Simulation summary

compound & space group & case & measured & functional & remark & result \\
\hline
tetragonal Ba2 S4 Zr1 & I4/mmm, #139 & - & a = 4.854, c = 15.911 Å (single crystal, 100 K, single-crystal X-ray diffraction) & vdW-DF-cx & - & lattice constant a 4.934 Å; lattice constant c 15.639 Å \\
hexagonal Fe6 Ge6 Mn1 & P6/mmm, #191 & - & - & DFT (r2SCAN) & - & elastic constant (C11) 250 GPa; elastic constant (C12) 82.7 GPa; elastic constant (C13) 46.7 GPa; elastic constant (C33) 274 GPa; elastic constant (C44) 49.5 GPa \\
P4/mbm Mo$_3$B$_2$(100) on Fd$\bar{3}$m Si(100) & - & - & - & r2SCAN+rVV10 & - & shortest distance across 2.00 Å; interface dipole -0.859 eV \\
Fe5CoGeP2 & Pm & - & - & DFT (r2SCAN) & the magnetic order is undecided & net moment 1.27 μB per atom \\
monoclinic As4 Ba2 Ga2 Mg1 & C2/m, #12 & - & - & r2SCAN+rVV10 & - & electrons per atom (filled shells, Ba 5p) 6.0; band centre from the valence band top (filled shells, Ba 5p) -13.93 eV; electrons per atom (filled shells, Ga 4s) 1.1; band centre from the valence band top (filled shells, Ga 4s) -7.42 eV; electrons per atom (filled shells, Ga 4p) 1.9; electrons per atom (filled shells, As 4s) 1.7 \\
tetragonal Mo2 Na1 Np1 O8 & I$\bar{4}$, #82 & - & - & DFT (r2SCAN) & - & electron density of states mass 4.3 m_e; effective density of conduction states at 300 K 2.3e+20 per cm³; distance to the next conduction band of its spin 0.15 eV; hole mass 7.9 m_e; hole density of states mass 7.3 m_e; effective density of valence states at 300 K 5e+20 per cm³ \\
tetragonal Au1 C1 La2 Ni1 & P4/mmm, #123 & - & - & DFT (r2SCAN) & - & states at the Fermi level per eV per atom of its element (La 5d) 0.91; states at the Fermi level per eV per atom of its element (La 4f) 0.12; states at the Fermi level per eV per atom of its element (Ni 3d) 0.76; states at the Fermi level per eV per atom of its element (Au 5d) 0.079; states at the Fermi level per eV per atom of its element (C 2p) 0.34 \\
C6H14N4O6 & P21/c & - & - & r2SCAN+rVV10 & - & nearest neighbours (H–N) 1.01 Å; nearest neighbours (H–O) 1.07 Å; nearest neighbours (C–H) 1.09 Å; nearest neighbours (C–O) 1.22 Å \\
Ca(Au$_{1-x}$Zn$_x$)$_2$ (x = 0.75) & Imma, #74 & substitutionally disordered alloy & - & DFT (r2SCAN) & - & mixing energy -41.8 meV/atom; interaction parameter -0.334 eV per shared site; density 6.25 g/cm³; volume above Vegard's law -0.5 % \\
Ba4Nd2Cd3Se10 & Cmc21 & - & - & hybrid DFT (HSE06) & 4f levels left out & calculated band gap 2.19 eV \\
Be2Al2Si2P3N3 & P1 & - & - & PBEsol+D3(BJ) & doubtful: it includes the strain energy of another functional's geometry & energy of formation -0.66 eV per atom \\
rhombohedral Ge4 Se3 Te1 & R3m, #160 & - & - & DFT (LDA) & - & volume 22.6 Å³ per atom \\
tetragonal Hg2 P2 Se1 Sn1 & I$\bar{4}$m2, #119 & - & - & DFT (r2SCAN) & - & calculated band gap 0.00 eV \\
tetragonal Al11 Ti5 & P4mm, #99 & - & - & DFT (r2SCAN) & - & plasma frequency 2.95 eV; rms Fermi velocity 3.65 ×10⁵ m/s; resistivity times mean free path 22.6 ×10⁻¹⁶ Ω m²; lowest plasma frequency 1.58 eV; highest plasma frequency 3.43 eV; resistivity times mean free path along best axis 16.9 ×10⁻¹⁶ Ω m² \\
Zr7NbW & R3 & spin-orbit: if heavy & - & Eliashberg theory (on r2SCAN's linear response, with PBEsol's spin-orbit correction) & - & coherence length without defects 45 nm; spread of the superconducting gap over the Fermi surface in r2SCAN, with any correction for spin-orbit coupling 20 %; product of λ and the phonons' mean square energy in r2SCAN, with any correction for spin-orbit coupling 152 meV² \\
monoclinic Cd1 P1 S2 Se1 & C2/m, #12 & - & - & rVV10 & - & lowest optical phonon at the zone centre (negative if imaginary) 13.60 cm⁻¹ \\
tetragonal Ni1 Ru2 Sn1 & P4/mmm, #123 & - & - & hybrid DFT (HSE06) & - & lowest optical phonon at the zone centre (negative if imaginary) 86.55 cm⁻¹ \\
Sr2GaMoO6 & P21/c & Ga and Mo on each other's sites, charge: 0 & - & r2SCAN+U & - & energy to exchange two nearby atoms 0.44 eV \\
monoclinic Ge2 S1 Se1 & P2$_1$/m, #11 & - & - & DFT (r2SCAN) & - & Frohlich mass (hole) 1.1 m_e; Frohlich mass (electron) 0.48 m_e \\
CsCa(CO3)F & P-62m & - & - & DFT (r2SCAN) & - & largest longitudinal e 0.01 C/m²; largest longitudinal d 0.1 pC/N; largest shear d 0.3 pC/N; size of hydrostatic d 0.0 pC/N; largest longitudinal g 2.1 mV m/N; largest thickness coupling k2 0.0 % \\
P63/mmc CrSb(10-10) on P-3m1 Ba3MgNb2O9(11-20) & - & - & - & r2SCAN+rVV10 & - & shortest distance across 1.86 Å; interface dipole 1.96 eV \\
tetragonal As2 Ba1 Ir1 Rh1 & I$\bar{4}$m2, #119 & - & - & DFT (r2SCAN) & - & resistivity times mean free path along worst axis 16.4 ×10⁻¹⁶ Ω m² \\
LaCoGe3 & I4mm & - & - & r2SCANh & - & net moment 0.00 μB per atom \\
orthorhombic Ga2 In3 Zn9 & Immm, #71 & - & - & DFT (r2SCAN) & - & nearest neighbours (Zn–Zn) 2.55 Å; nearest neighbours (Zn–Ga) 2.63 Å; nearest neighbours (Zn–In) 2.97 Å \\
monoclinic Ba1 N3 W1 & C2/m, #12 & - & - & r2SCAN shifted to the HSE06 gap & - & refractive index at long wavelengths 2.75; electronic permittivity 7.55; refractive index at 589 nm 3.49; birefringence at long wavelengths 0.702; birefringence at 589 nm 1.393; onset of direct absorption at 1 per μm 2.10 eV \\
amorphous 63HfO$_2$–21.2Al$_2$O$_3$–15.8TiO$_2$ (mol%) & - & - & - & r2SCAN+rVV10 & a learned potential made the glass; this method failed its lab check; its conductivities tend to be low & Allen-Feldman thermal conductivity at 300 K 0.927 W/(m K); thermal diffusivity at 300 K 0.358 mm²/s \\
monoclinic Al2 Te5 & C2/m, #12 & vacancy on the Te sublattice (V$_\text{Te}$), Wyckoff site 4i, x = 0.41, y = 0, z = 0.12 & - & DD-RSH-CAM & - & transition level above valence band (0/-2) 1.01 eV; transition level below conduction band (0/-2) 0.46 eV \\
monoclinic H5 In2 O10 Tl3 & Pm, #6 & - & - & DD-r2SCANH with spin-orbit coupling & - & calculated band gap 2.31 eV \\
rhombohedral Bi1 Fe1 In2 O6 & R3, #146 & - & - & r2SCAN+U & - & nearest neighbours (Fe–O) 2.03 Å; nearest neighbours (In–O) 2.12 Å; nearest neighbours (Bi–O) 2.27 Å \\
Fe3PtN & Pm-3m & - & - & DFT (PBEsol) & - & resistivity at 300 K 23.0 μΩ cm \\
trigonal Al2 As1 Ga2 N3 & P3m1, #156 & at 20 GPa & - & DFT (r2SCAN) & doubtful & lowest optical phonon at the zone centre (negative if imaginary) 13.58 cm⁻¹ \\
tetragonal P2 Si1 Sr1 & I$\bar{4}$2d, #122 & - & - & DFT (r2SCAN) & signs depend on the cell's orientation & Pockels coefficient (r63) -3.03 pm/V; Pockels coefficient (r41) -1.91 pm/V \\